Formula, Symmetry, Functional, Remark, Energy of formation [eV/atom], experimental value
Cu2CaSiSe4, I-42m, MACE-MPA-0 (machine-learned potential), -, -0.7, -
Nb5Ta4, I4/mmm, HSE06, -, 0.0, -
tin tungstate, Cmmm, r2SCAN, -, -1.8, SnWO4 (phase not stated): formation enthalpy -1163 kJ/mol (298 K)
OsY6O12, R-3, r2SCAN, -, -3.3, -
ZrAu2Zn2, Cmcm, r2SCAN, -, -0.4, -
Sr2Mg2Pt2Si3Ge, C2, r2SCAN, -, -0.7, -
Rh2YGe2, P4/nmm, r2SCAN, -, -0.9, -
ScMgZn6, Amm2, r2SCAN, -, -0.2, -
SrIn2Ag3, P6/mmm, PBEsol, -, -0.2, -
BeK2GeS4, C2, r2SCAN, -, -1.1, -
WTaTe4, Cm, r2SCAN+rVV10, -, -0.3, -
Cu2Ta2Si2AsP, P4mm, PBEsol, -, -0.4, -
Ca3Pd8Sb, R3m, r2SCAN, -, -0.6, -
GaRu3As2, Pnma, r2SCAN+rVV10, -, -0.3, -
CrPd12, Im-3, PET-OMat-S (machine-learned potential), not the ground state, 0.0, -
RhNi3Sr2Sb4, P-4m2, r2SCAN, -, -0.6, -
Be18CuBSe20, P2, HSE06, -, -0.8, -
SnMnO4, I4_1md, r2SCAN, -, -1.9, -
alpha-copper gallium oxide, -, r2SCAN, -, -1.5, -
BiGaK2O4, P2/m, HSE06, -, -1.3, -
NdIr2Si2, P4/nmm, r2SCAN, -, -1.1, -
SbAlO3, R3m, r2SCAN, -, -2.3, -
Ta2Zr3, Fmmm, PBEsol, -, 0.1, -
BeHgTe2, I-42d, HSE06+D3, -, -0.3, -
C17H17N3O3, P-1, r2SCAN+rVV10, -, -0.2, -
Ga2ZnV, I-4m2, vdW-DF, doubtful: it includes the strain energy of another functional's geometry, 0.0, -
C15H5BBr2Cl4F2N2O, P-1, r2SCAN+rVV10, -, -0.3, -
Ga3Co, P4_2/mnm, r2SCAN, -, -0.2, "formation enthalpy -117.6 kJ/mol (powder, 298 K, direct synthesis calorimetry)"
Ni5Mg2B4, C2/m, r2SCAN, -, -0.2, -
AuPd8Fe2, Immm, r2SCAN, -, -0.1, -
Ga2Cd2AgCuSe6, P1, LDA, -, -0.4, -
GaAgLa2Te5, Cmc2_1, r2SCAN+rVV10, -, -1.1, -